B2NP in Pmn2_1, no. 31
functional: GFN1-xTB (tight binding)
volume: 9 Å³/atom

Sr3Pm2PuN6 in C2/m, no. 12
functional: r2SCAN shifted to the HSE06 gap
n at 589 nm along the indicatrix axis 3° from the crystallographic c axis: 2.72
index of refraction along b at a wavelength of 589 nm: 3.02
589 nm index of refraction with vibration direction approximately normal to (100): 3.11

Cd6Au in R-3, no. 148
functional: PBEsol
B0: 53 GPa

K3NaTe2 in Ibam
functional: HSE06
calculated Eg (direct): 2.78 eV
bandgap calculated with spin–orbit coupling (SOC): 2.54 eV
calculated direct band gap with SOC: 2.54 eV

Sc2Ir4AlSi3 in P-4m2, no. 115
functional: r2SCAN
electric field gradient (EFG) Vzz at scandium nuclei: 1.93 ×10²¹ V/m²
EFG asymmetry parameter η at the Sc site: 0.24
magnitude of e²qQ/h at the Sc site: 10.3 MHz
highest Sc NQR frequency: 2.19 MHz
electric field gradient (EFG) Vzz at aluminum nuclei: -0.70 ×10²¹ V/m²
EFG asymmetry parameter η at the Al site: 0.00

Sc2Al in P6_3/mmc, no. 194
functional: revTPSS
remark: doubtful: it includes the strain energy of another functional's geometry
E_form: -0.4 eV per atom

Sr2Cu2SeSF2 in P4mm, no. 99
functional: r2SCAN
remark: signs depend on the cell's orientation
r51 (ionic): 0.80 pm/V
r33 (ionic): 0.42 pm/V
r13 (ionic): -0.23 pm/V

La2Ni4CuSb3 in P-4m2, no. 115
functional: r2SCAN
electric field gradient (EFG) Vzz at lanthanum nuclei: -0.66 ×10²¹ V/m²
EFG asymmetry parameter η at the La site: 0.50
magnitude of e²qQ/h at the La site: 3.30 MHz
highest La NQR frequency: 0.688 MHz
electric field gradient (EFG) Vzz at copper nuclei: 2.78 ×10²¹ V/m²
EFG asymmetry parameter η at the Cu site: 0.00

Nb2VW in P4/mmm, no. 123
functional: r2SCAN
ρλ product along the least favorable axis: 12.6 ×10⁻¹⁶ Ω m²

Sr2FeOsO6 in Fm-3m, no. 225
functional: r2SCAN+U
magnitude of the spin contribution to the iron magnetic moment in the presence of SOC: 3.94 Bohr magnetons
magnitude of the spin contribution to the osmium magnetic moment in the presence of SOC: 1.18 Bohr magnetons

PbIn2Br8 in C2/c, no. 15
functional: r2SCAN+rVV10
volume: 34 Å³/atom

K3Ag4F12 in Im-3, no. 204
functional: r2SCAN
average interband contribution to Im(ε) in the 800–2500 nm range: 6.1

BaAgIn2Ga in I4mm
functional: r2SCAN
real part of the dielectric constant at a wavelength of 633 nm: -7.1
imaginary part of the dielectric constant at a wavelength of 633 nm: 18

ordered MgTe0.75Se0.25 in R3m, no. 160
functional: r2SCAN+rVV10
remark: without LO-TO splitting
highest optical phonon frequency at Γ: 311 cm-1

ordered AuInSe1.5S0.5 in C2, no. 5
functional: r2SCAN and r2SCAN+rVV10
maximum polar LO phonon wavenumber: 343 cm-1

NH4GaBP2O8(OH) in P2_1/c, no. 14
functional: r2SCAN
B/G ratio: 1.59
vl: 5.90 km/s
vt: 3.45 km/s
Debye velocity: 3.83 km/s
ΘD: 537 K
κL,min: 1.6 W/m·K

YMg10Ag2 in Fmmm
functional: r2SCAN
abs. cross section per particle volume (small sphere in water, 400–700 nm): 12 μm²/μm³
abs. cross section per particle volume (small sphere in water, 700–1350 nm): 3.8 μm²/μm³

Pt3S2 in R32
functional: r2SCAN
net spin moment: 0.0 Bohr magnetons per atom

NbWB in Cmcm, no. 63
functional: r2SCAN
volume: 13 Å³/atom

chalcopyrite MgSnSb2(101) surface, top layer half a layer of Sb, then Mg, Sb and Sn, from the bulk band edges
functional: HSE06
VBM depth below vacuum: 4.6 eV

Ga4Al2BP7 in R3m, Zn substituting for Al (site 2 of 2), 1 in 6
functional: HSE06
calculated widest DOS gap near the Fermi level EF: 1.252 eV
calculated energy gap between occupied and unoccupied states: 0.000 eV

Ca3MgTe4 in Cmmm, no. 65
functional: r2SCAN+rVV10 shifted to the HSE06 gap
refractive index along the a axis at 589 nm: 2.70
index of refraction along b at a wavelength of 589 nm: 2.69
refractive index nc at 589 nm: 2.69

monoclinic TaNi3
functional: HSE06+D3
volume: 11 Å³/atom
observed: TaNi3 (Pmmn): volume = 12.22 Å³/atom (diffraction)

LiVHP2O7 in P-1
functional: r2SCAN with spin–orbit coupling
orbital moment μL of V for spins parallel to [1 0.26 0.66]: -0.028 Bohr magnetons

Sc(NH3)Br3 in P-1, holes
functional: r2SCAN with spin–orbit coupling
largest ratio of power factor to scattering time at 300 K: 6.7 ×10¹⁰ W/(m K² s)
largest ratio of power factor to scattering time at 600 K: 11 ×10¹⁰ W/(m K² s)
largest ratio of power factor to scattering time at 900 K: 14 ×10¹⁰ W/(m K² s)

ordered SrIn1.5Al0.5 in P3m1, no. 156
functional: r2SCAN
CIELAB lightness L*: 86
CIELAB a* (+ red, − green): 0.00
yellowness (b*): 5
chroma C*: 5

Li2CaAg2As2 in R-3m, no. 166
functional: r2SCAN
DOS near EF (about ±0.4 eV): 0.082 states/eV per atom

VFe2Pt in P4/mmm, no. 123
functional: r2SCAN with spin–orbit coupling
orbital magnetic moment of platinum with spins along c: 0.040 Bohr magnetons
orbital contribution to the Pt magnetic moment with spins oriented along the a axis: 0.037 Bohr magnetons

Nd4O4Se3 in Amm2, holes
functional: HSE06
largest ratio of power factor to scattering time at 300 K: 48 ×10¹⁰ W/(m K² s)
largest ratio of power factor to scattering time at 600 K: 90 ×10¹⁰ W/(m K² s)
largest ratio of power factor to scattering time at 900 K: 110 ×10¹⁰ W/(m K² s)

Si(NH2)2F2 in C2/m, no. 12
functional: r2SCAN+rVV10
average Bader charge of Si: 3.28 e
average Bader charge of N: -1.65 e
average Bader charge of H: 0.44 e
average Bader charge of F: -0.88 e

Co3Te2Se2 in C2/m, no. 12
functional: r2SCAN
electric field gradient (EFG) Vzz at tellurium nuclei: -8.03 ×10²¹ V/m²
EFG asymmetry parameter η at the Te site: 0.62
electric field gradient (EFG) Vzz at selenium nuclei: 9.34 ×10²¹ V/m²
EFG asymmetry parameter η at the Se site: 0.04

Ce2Ac2O7 in Fd-3m, no. 227
functional: r2SCAN
single-axis rms displacement u_rms (Ce, 0 K): 0.030 angstrom
single-axis rms displacement u_rms (Ac, 0 K): 0.030 angstrom
single-axis rms displacement u_rms (O, 0 K): 0.062 angstrom